AlIn3P3Sb (Pm), +1.2% uniaxial strain along [100] | PET-MAD-S 1.6 (machine-learned potential) (remark: without LO-TO splitting) | highest Γ-point phonon frequency: 410 cm⁻¹
O₁₉Ta₆Th₂ (P6₃/mcm) | DFT (r2SCAN) (remark: has imaginary modes; without LO-TO splitting) | highest Γ-point phonon frequency: 984 cm⁻¹
CuH₁₂I₄N₄ (C2/m) | r2SCAN+rVV10 (remark: without LO-TO splitting) | highest Γ-point phonon frequency: 3474 cm⁻¹
Ba₃Cl₂Er₂O₅ (I4/mmm) | DFT (r2SCAN) (remark: has imaginary modes; without LO-TO splitting) | highest Γ-point phonon frequency: 703 cm⁻¹
ordered InP₀.₅As₀.₂₅Sb₀.₂₅ (P3m1), biaxial ε∥ = -1%, (0001) plane | GFN1-xTB (tight binding) (remark: without LO-TO splitting) | highest Γ-point phonon frequency: 340 cm⁻¹
TaO (tantalum(II) oxide) (Pm3̄m) | DFT (r2SCAN) (remark: without LO-TO splitting) | highest Γ-point phonon frequency: 519 cm⁻¹
ZnIn4As4S (R3m) | DFT (r2SCAN) (remark: without LO-TO splitting) | highest Γ-point phonon frequency: 306 cm⁻¹
Ruddlesden-Popper distrontium titanate (I4/mmm) | DFT (r2SCAN) (remark: without LO-TO splitting) | highest Γ-point phonon frequency: 564 cm⁻¹; vs lab value: highest zone-centre phonon 578 cm⁻¹ (powder, Raman)
Te (R-3), at 1 GPa | DFT (r2SCAN) (remark: without LO-TO splitting) | highest Γ-point phonon frequency: 133 cm⁻¹; vs lab value: Te (P3221) at ambient pressure: highest zone-centre phonon 141 cm⁻¹ (Raman at room temperature)
Ag₂AlS₄Sb (I4̄) | PET-OMat-S (machine-learned potential) (remark: without LO-TO splitting) | highest Γ-point phonon frequency: 384 cm⁻¹
AuBa₂ (P3̄m1), strained +1.5% in shear between [112̄0] and [0001] | hybrid DFT (HSE06) (remark: without LO-TO splitting) | highest Γ-point phonon frequency: 82 cm⁻¹
wakefieldite (yttrium vanadate), biaxial ε∥ = -1.5%, (001) plane | DFT (r2SCAN) (remark: without LO-TO splitting) | highest Γ-point phonon frequency: 933 cm⁻¹; vs lab value: unstrained YVO4 (I41/amd): highest zone-centre phonon 891 cm⁻¹ (powder, FT-Raman)
AlPd₂Y (P6₃/mmc) | HSE12 (remark: without LO-TO splitting) | highest Γ-point phonon frequency: 281 cm⁻¹
TiPdCu2 (Pmmn) | DFT-PBEsol (remark: without LO-TO splitting) | highest Γ-point phonon frequency: 261 cm⁻¹
Au₂In₂MgSr (P3̄m1) | DFT (r2SCAN) (remark: without LO-TO splitting) | highest Γ-point phonon frequency: 190 cm⁻¹
Pd₂Ti (I4/mmm), uniaxial strain ε = +2% along [100] | DFT-PBEsol (remark: without LO-TO splitting) | highest Γ-point phonon frequency: 213 cm⁻¹
Co₆Si₄Zr (P6̄m2) | GFN1-xTB (tight binding) (remark: without LO-TO splitting) | highest Γ-point phonon frequency: 487 cm⁻¹
Al₅NiY₃ (P6̄2m) | hybrid DFT (HSE06) (remark: without LO-TO splitting) | highest Γ-point phonon frequency: 321 cm⁻¹
herzenbergite (tin(II) sulfide), 4.5 GPa | PET-OMAD-S (machine-learned potential) (remark: without LO-TO splitting) | highest Γ-point phonon frequency: 287 cm⁻¹
Ag2SnPbBr6 (Cm) | DFT-PBEsol (remark: without LO-TO splitting) | highest Γ-point phonon frequency: 159 cm⁻¹
AlCo₂NiPt₂ (P4mm) | DFT-PBEsol (remark: without LO-TO splitting) | highest Γ-point phonon frequency: 331 cm⁻¹
Ag₆S₂Se (I4/mmm) | PET-OMat-S (machine-learned potential) (remark: without LO-TO splitting) | highest Γ-point phonon frequency: 203 cm⁻¹
Mg8SeSTe6 (Pm), -1% uniaxial strain along [010] | DFT (r2SCAN) (remark: without LO-TO splitting) | highest Γ-point phonon frequency: 314 cm⁻¹
ordered Rb₀.₅K₀.₅HI₂ (I222) | MACE-MPA-0 (machine-learned potential) (remark: without LO-TO splitting) | highest Γ-point phonon frequency: 820 cm⁻¹
C₃Na₃O₉Y (Ama2) | DFT (r2SCAN) (remark: without LO-TO splitting) | highest Γ-point phonon frequency: 1587 cm⁻¹
Ga₂RhSc₃ (P4/mmm) | DFT-PBEsol (remark: without LO-TO splitting) | highest Γ-point phonon frequency: 277 cm⁻¹
In₇Sn₂ (P3̄1m), +1.6% (112̄0) biaxial strain, out-of-plane dimension fixed | PET-OMat-S (machine-learned potential) (remark: without LO-TO splitting) | highest Γ-point phonon frequency: 79 cm⁻¹
Ga₂Se₂SrTe₂ (Cccm) | PET-OMAD-S (machine-learned potential) (remark: without LO-TO splitting) | highest Γ-point phonon frequency: 255 cm⁻¹
Cu2ZrTeSe2 (C2/m) | DFT (r2SCAN) (remark: without LO-TO splitting) | highest Γ-point phonon frequency: 273 cm⁻¹
BiInO4 (P2/c) | DFT (r2SCAN) (remark: without LO-TO splitting) | highest Γ-point phonon frequency: 666 cm⁻¹
MgMoTeO6 (P312), on the lattice of MgMnTeO6 | DFT-PBEsol (remark: without LO-TO splitting) | highest Γ-point phonon frequency: 764 cm⁻¹
MnAg3S4 (I-42m) | DFT-PBEsol (remark: without LO-TO splitting) | highest Γ-point phonon frequency: 413 cm⁻¹